First-principles data

We ran r2SCAN on SrPbHg6Ti8O24 in R-3 and found that its V/N is 11.7 Å^3/atom.
When a random alloy of Ir0.746Al0.254 in Fm-3m is calculated with r2SCAN, the V/N is 14.1 Å^3/atom.
We ran PBEsol on Ag2CaCl4 in C2/m and found that its V/N is 25.0 Å^3/atom.
We ran r2SCAN on indium orthophosphate (InPO4) in Pnma and found that its V/N is 12.4 Å^3/atom. In the lab, InPO4 (Cmcm) shows a volume of 11.75 Å³/atom (diffraction).
We ran r2SCAN on Sc2Co3Si4 in Cmce and found that its V/N is 13.2 Å^3/atom.
When InSe3 in P1 is calculated with r2SCAN+rVV10, the V/N is 28.2 Å^3/atom.
We ran r2SCAN on Ho3AlC in Pm-3m and found that its V/N is 22.7 Å^3/atom.
We ran r2SCAN on Ag2Au7In2 in Immm and found that its V/N is 19.0 Å^3/atom.
When CuZnSi2O6 in C2/c is calculated with r2SCAN+U, the V/N is 11.1 Å^3/atom.
When CuHg3S4 in Pmn21 is calculated with r2SCAN, the V/N is 23.4 Å^3/atom.
We ran LDA on Hf2WRu in P4/mmm and found that its V/N is 16.8 Å^3/atom.
We ran r2SCAN on Ca3Al2As4 in C2/c and found that its V/N is 24.2 Å^3/atom.
We ran r2SCAN on Ni5Pd2 in Ibam and found that its V/N is 12.2 Å^3/atom.
When Y6Co4NiPd in I4/mmm is calculated with HSE06, the V/N is 20.5 Å^3/atom.
We ran PBEsol on BaMg3Te4 in Pm-3m and found that its V/N is 31.1 Å^3/atom.
When Cu2Mn(PO4)2 in P-1 is calculated with r2SCAN+U, the V/N is 11.9 Å^3/atom.